ordered ReSTe$_{0.5}$Se$_{0.5}$ (#44), (1+1) SL by hybrid DFT (HSE06) (remark: doubtful) → calculated band gap 0.35 eV
BiCuO$_8$W$_2$ (#2), Bi-on-Cu antisite defect (Bi$_\text{Cu}$), growth conditions most conducive to defect formation by r2SCAN with HSE06 band edges (remark: further charges may be stable) → defect formation energy at mid-gap 1.93 eV
Cd$_2$MgSe$_3$ (#36), -2% equibiaxial strain in (001) by DFT (PBEsol) → calculated band gap 1.17 eV
YMgTl (P-62m) by DFT (r2SCAN) → volume 25.3 Å^3/atom [measured: volume 24.92 Å³/atom (diffraction)]
CsCl-type RhTi by DFT (LDA) (remark: doubtful: the cell is unstable against strain in DFT) → second-order elastic constant C$_{11}$ 171.8 GPa, second-order elastic constant C$_{12}$ 249.5 GPa, second-order elastic constant C$_{44}$ 66.36 GPa
Mg$_2$Pd$_5$ (#15) by DFT (r2SCAN) (remark: metallic, and in good metals electrons carry most of the heat) → Pugh's ratio B/G 2.99, longitudinal wave velocity 4.65 km s⁻¹, transverse sound velocity 2.24 km s⁻¹, v$_m$ 2.51 km s⁻¹, Debye temperature θ$_D$ 301 K, κ$_L$,min 0.82 W/mK
Sr2MgMoO6 (I4/m), Mg on Mo's site by r2SCAN with HSE06 band edges (remark: further charges may be stable) → E$_{ZPL}$ (electron capture, initial charge -2) 1.80 eV, d$_{FC}$ (electron capture, initial charge state -2) 0.56 eV, average phonon energy for electron capture in charge state -2 49 meV, lower bound on the Huang–Rhys factor S for electron capture in charge state -2 11.4, classical barrier height E$_b$ for radiationless electron capture at defect charge -2 0.69 eV, luminescence band maximum for radiative capture of an electron by the defect with charge -2 1.24 eV
BaLa$_3$N$_3$O$_3$Sr$_2$ (#8) by DFT (r2SCAN) → maximum phonon frequency at Γ (simulation cell) 463.1 cm-1, ΔE$_{mix}$ vs. R3m BaLaNO and R3m SrLaNO 3.937 meV per atom
Si$_2$N$_2$O(010)/SiO$_2$(101) (I$\bar{4}$2d) interface by r2SCAN+rVV10 with HSE06 band edges → barrier height for holes going from Si$_2$N$_2$O to SiO$_2$ 1.67 eV, barrier height for electrons going from SiO$_2$ to Si$_2$N$_2$O 0.50 eV
NaTb(SO$_4$)$_2$·H$_2$O (#152) by DFT (r2SCAN) → average net Bader charge per Na atom 0.91 e, average net Bader charge per Tb atom 2.35 e, average net Bader charge per H atom 0.63 e, average net Bader charge per S atom 4.10 e, average net Bader charge per O atom -1.41 e
Ho$_3$Na$_3$S$_8$Te (#166) by DFT (r2SCAN) → density of states effective mass for electrons 1.3 mₑ, effective density of states at the conduction band edge at 300 K 3.7e+19 per cm³, energy of the next conduction band above the lowest one 0.63 eV, effective mass of holes 1.0 mₑ, density of states effective mass of holes 5.2 mₑ, N$_V$ (300 K) 3e+20 per cm³
PdAu2Zn2 (R-3m) by DFT (r2SCAN) → interband ε$_2$ at 3 eV 8.6, interband ε$_2$ at 5 eV 5.5
Ba$_4$O$_3$ (#215), +2.4% equibiaxial strain in (111) by DFT (PBEsol) → softest optical mode frequency at q = 0 (negative if unstable) 76.41 cm-1
Bi$_4$O$_{11}$Ta$_2$ (#2), N-on-O substitution (N$_\text{O}$), 2i site at (0.09, 0.61, 0.12) by r2SCAN with HSE06 band edges (remark: further charges may be stable) → E$_{ZPL}$ (electron capture, initial charge 0) 3.03 eV, d$_{FC}$ (electron capture, initial charge state 0) 0.83 eV, average phonon energy for electron capture in charge state 0 50 meV, lower bound on the Huang–Rhys factor S for electron capture in charge state 0 16.7, classical barrier height E$_b$ for radiationless electron capture at defect charge 0 1.46 eV, luminescence band maximum for radiative capture of an electron by the defect with charge 0 2.20 eV
AuLaPdSn$_2$ (#119) by DFT (r2SCAN) → La 5d electron count per atom (filled states) 2.1, occupied La 5d band center relative to the Fermi level -2.10 eV, La 4f electron count per atom (filled states) 0.1, occupied La 4f band center relative to the Fermi level -1.63 eV, Pd 4d electron count per atom (filled states) 9.4, occupied Pd 4d band center relative to the Fermi level -3.00 eV
Al$_2$Se$_4$Sr (#66), Li-on-Sr substitution (Li$_\text{Sr}$) by r2SCAN+rVV10 with HSE06 band edges (remark: further charges may be stable) → (0/1-) charge transition level above the VBM 0.61 eV, (0/1-) charge transition level below the CBM 3.49 eV